Q: What does DFT-r2SCAN give for Ag₂Au (No. 12)?
A: The interband ε2 (3 eV) is 4.5 and the interband ε2 (5 eV) is 4.0.

Q: What does DFT-r2SCAN give for Ba₂Pd₄As₃P (No. 115)?
A: The permittivity at 633 nm (ε1) is -5.3 and the permittivity at 633 nm (ε2) is 7.5.

Q: What does r2SCAN with HSE06 band edges give for N on O's site in SrMoO4 (P21/c) (site 4e at 0.34 0.6 0.01) (remark: further charges may be stable)?
A: The transition level above valence band (+3/+2) is 1.75 eV, the transition level below conduction band (+3/+2) is 4.00 eV, the transition level above valence band (+2/+1) is 1.84 eV, the transition level below conduction band (+2/+1) is 3.90 eV, the transition level above valence band (0/-1) is 2.58 eV and the transition level below conduction band (0/-1) is 3.16 eV.

Q: What does mBJ give for MgGa2PbN4 (Pmm2)?
A: The mean electron mass is 0.20 electron masses.

Task: estimate the PBEsol+SOC result for LaPdTl (P-62m).
Answer: phonon energy below which half of the resistivity at 77 K lies 8.6 meV

Measurements on BiSI (Pnma) find a formation enthalpy of -121.2 kJ/mol (powder, 298 K, EMF with an ionic-liquid electrolyte).
Q: What does HSE06+D3 give for demicheleite-(I) (BiSI) (No. 62)?
A: The energy of formation is -0.48 eV per atom.

Q: What does r2SCAN+rVV10 give for C₁₅H₁₂N₄ (No. 2)?
A: The electrons per atom (filled shells, C 2p) is 2.8, the band centre from the valence band top (filled shells, C 2p) is -4.16 eV, the electrons per atom (filled shells, H 1s) is 0.7, the band centre from the valence band top (filled shells, H 1s) is -4.66 eV, the electrons per atom (filled shells, N 2p) is 3.5 and the band centre from the valence band top (filled shells, N 2p) is -2.59 eV.

Task: estimate the r2SCAN+U result for Mn3O4 (Pbcm) (at 600 K).
Answer: lattice thermal conductivity 2.5 W/(m K), isotopically pure lattice thermal conductivity 2.5 W/(m K), lattice thermal conductivity in 100 nm grains 2.3 W/(m K), lattice thermal diffusivity 0.65 mm²/s, isochoric heat capacity 3.81 MJ/(m³ K) and heat capacity weighted anharmonic linewidth percent of frequency 5.9

Task: estimate the DFT-r2SCAN result for Ni₂Be₂P (No. 164).
Answer: bulk modulus 167 GPa

Q: What does DFT-r2SCAN give for InGa3O6 (Cm)?
A: The mean phonon frequency (In) is 179 cm-1, the mean phonon frequency (Ga) is 234 cm-1 and the mean phonon frequency (O) is 465 cm-1.

When CsSc(SO4)2 (trigonal, anhydrous alum type, P321) is measured, the density is 3.065 g/cm³ (293 K, pycnometry).
Q: What does DFT-r2SCAN give for CsSc(SO₄)₂ (No. 164)?
A: The energy above hull is 8 meV/atom, the cohesive energy is 5.00 eV/atom and the density is 2.99 g/cm³.

Task: estimate the r2SCAN+D3(BJ) result for B5N3As2 (Cm) (remark: doubtful: it includes the strain energy of another functional's geometry).
Answer: energy of formation -0.28 eV per atom